r2SCAN+rVV10 gives ZnGa₂Te₃S in P1, triclinic an isochoric specific heat capacity (298 K) of 0.267 J/(g K).
G0W0 with spin-orbit coupling gives NbOI₂ in C2, monoclinic a calculated band gap Eg of 1.76 eV. In the lab, NbOI2 (C2) shows an optical gap of 1.74 eV (nanostructure, 100 nm, optical absorption).
DFT (r2SCAN) gives Mg₂Pd₂Au in C2/m, monoclinic an EFG tensor eigenvalue Vzz for Mg of 0.45 ×10²¹ V/m², a (Vxx − Vyy)/Vzz at the Mg site of 0.29, an absolute value of eQV_zz/h at the magnesium nucleus of 2.16 MHz, a highest-frequency Mg NQR line of 0.637 MHz, an EFG tensor eigenvalue Vzz for Pd of -2.09 ×10²¹ V/m² and a (Vxx − Vyy)/Vzz at the Pd site of 0.78.
rev-vdW-DF2 gives Mg₂Cd₃Se₂Te₃ in Imm2, orthorhombic (at 4 GPa) a calculated smallest direct gap of 1.151 eV.
hybrid DFT (HSE06) predicts that Hg3AsS4Cl in P63mc has an ε∞ of 6.05, an index of refraction of 2.46, a n_max − n_min of 0.516, a sub-bandgap reflectance of 0.178 and an electronic polarizability of 33.9 Å³ per formula unit.
DFT (r2SCAN) predicts that Hf₂Fe₉Al₈ in R-3m, rhombohedral (remark: metallic, and in good metals electrons carry most of the heat) has a B/G ratio of 1.31, a compressional wave velocity of 6.12 km/s, a shear sound velocity of 3.77 km/s, a mean sound velocity vm of 4.15 km/s, a Debye temperature TD of 515 K and an amorphous limit of the lattice thermal conductivity of 1.3 W m-1 K-1.
hybrid DFT (HSE06) predicts that In₃AsSe₃ in Cm, monoclinic has a calculated minimum direct energy gap of 0.93 eV.
r2SCAN+rVV10 gives cubic perovskite RbPbCl₃ in Pm-3m, cubic a hull distance of 91 meV atom⁻¹, an atomisation energy per atom of 3.30 eV/atom, a ρ_calc of 3.75 g/cm³ and a DFT+SOC formation energy of -1.667 eV/atom.
DFT (r2SCAN) gives Pd₃PtZn₄ in Pmmm, orthorhombic (remark: elastically unstable) an elastic stiffness constant C44 of -20.2 GPa, an elastic stiffness constant C55 of 79.7 GPa and an elastic stiffness constant C66 of 79.8 GPa.
DFT (PBEsol) predicts that SrPbWMoO8 in I-4 has a lowest ω_opt(Γ) (< 0 if imaginary) of 64.77 1/cm, a mean clamped-ion dielectric constant of 4.447, an orientationally averaged refractive index in the long-wavelength limit of 2.109 and a Δn (ne − no) of -0.056.
evGW@r2SCAN predicts that Al6P3AsSb2 in P3m1 has a calculated band gap Eg of 1.17 eV.
r2SCAN+rVV10 predicts that C₃₂H₃₄N₄O₁₀ in P-1, triclinic has a H–O nearest-neighbor distance of 0.98 Å, a C–H nearest-neighbor distance of 1.08 Å, a C–O nearest-neighbor distance of 1.21 Å, a C–N nearest-neighbor distance of 1.33 Å and a smallest carbon–carbon separation d_min of 1.38 Å.
AMSET without the carriers' screening of phonons (r2SCAN's bands fitted to HSE06's, with spin-orbit coupling) predicts that SrZrN2 in R-3m has an AMSET hole drift mobility at T = 600 K of 18 cm2/V·s, an AMSET power factor S²σ at optimal hole doping at 600 K of 7.1 μW/(cm K²), a S (AMSET, p = 10¹⁹ cm⁻³, T = 600 K) of 332 uV/K, a ZT_max (p-type, T = 600 K, κph assumed) of 0.31, an AMSET hole mobility along the second-best axis at 600 K of 23 cm2/V·s and a polar optical phonon scattering rate of holes in the pure crystal at 600 K of 151.8 per ps.
DFT (r2SCAN) gives HfPt₂Ga₂ in Pmmn, orthorhombic a Drude plasma frequency of 4.16 eV, an rms Fermi velocity ⟨v_F²⟩^(1/2) of 5.18 ×10⁵ m/s, a bulk resistivity × electron mean free path of 16.1 ×10⁻¹⁶ Ω m², a minimum plasma frequency of 2.61 eV, a largest intraband plasma frequency of 4.82 eV and a ρ0λ along the best axis of 12.2 ×10⁻¹⁶ Ω m².
DFT (r2SCAN) gives Zr₃PtN in Cmcm, orthorhombic an elastic stiffness constant C11 of 301 GPa, an elastic stiffness constant C12 of 131 GPa, an elastic stiffness constant C13 of 119 GPa, an elastic stiffness constant C22 of 259 GPa, an elastic stiffness constant C23 of 122 GPa and an elastic stiffness constant C33 of 306 GPa.
r2SCAN+rVV10 predicts that MnGaAlSe₄ in I-4, tetragonal has a mean onsite force constant of the manganese atoms of 103 N/m, a mean onsite force constant of the gallium atoms of 158 N/m, a mean onsite force constant of the aluminum atoms of 173 N/m and a mean onsite force constant of the selenium atoms of 132 N/m.